Q: What does r2SCAN give for orthorhombic Eu1 Ir1 Sn2 (No. 63)?
A: The density ρ is 10.43 g/cc, the atomization energy per atom is 4.61 eV/atom and the N(EF) is 0.54 per eV per atom.

In the lab, TiC (cubic, Fm-3m) at ambient pressure shows a resistivity of 52.5 μΩ cm.
Q: What does r2SCAN give for rock-salt TiC (Fm-3m) (at 6 GPa)?
A: The resistivity ρ at 300 K is 10.7 μΩ·cm.

In experiments on Ge1 Na2 Se3 (monoclinic, second modification), the density is 3.72 g/cm³ (calculated from lattice parameters, X-ray).
Q: What does r2SCAN+rVV10 give for monoclinic Ge1 Na2 Se3 (No. 14)?
A: The density ρ is 3.80 g/cc, the E_hull (compound itself excluded from the hull) is -7 meV/atom and the atomization energy per atom is 3.29 eV/atom.

As measured, unstrained GeO2 (rutile, P42/mnm) has a band gap of 4.68 eV.
Task: estimate the HSE06 result for argutite (germanium oxide) (biaxially strained by -2.4% in the (001) plane).
Answer: calculated VBM–CBM gap 3.85 eV

Q: What does PBEsol give for V2CP MAX phase (No. 194)?
A: The 300 K nanowire resistivity for a square cross section 8 nm on a side is 29.1 μΩ·cm.

Q: What does r2SCAN give for orthorhombic Pt3 S4 Tl2 (No. 69)?
A: The density ρ is 8.94 g/cc, the E_hull (compound itself excluded from the hull) is 81 meV/atom and the atomization energy per atom is 4.12 eV/atom.

Q: What does r2SCAN give for tetragonal Cu1 Fe2 Pt1 (No. 123)?
A: The density ρ is 11.87 g/cc, the E_hull (compound itself excluded from the hull) is 119 meV/atom, the atomization energy per atom is 4.80 eV/atom and the N(EF) is 0.54 per eV per atom.

Experimentally, La2O3 (Ia-3) has a volume of 18.62 Å³/atom (diffraction).
Q: What does PET-MAD-S 1.6 (machine-learned potential) give for A-lanthanum(III) oxide?
A: The volume per atom is 16.3 Å³ per atom.

Task: estimate the PBEsol, Reuss's bound at 300 K result for monoclinic C3 Lu1 Tb1 W2 (No. 8).
Answer: PBEsol Reuss bulk modulus KR at room temperature 173 GPa

Task: estimate the HSE06 result for tetragonal Ge1 Hf3 O8 (No. 121).
Answer: formation enthalpy -3.15 eV/atom

Q: What does PBEsol give for tetragonal Cd2 Se3 Zn1 (No. 119)?
A: The compression modulus is 56 GPa.

Q: What does HSE06@PBE give for tetragonal As1 B2 Sb1 (No. 115) (biaxially strained by +3% in the (100) plane)?
A: The calculated VBM–CBM gap is 1.16 eV.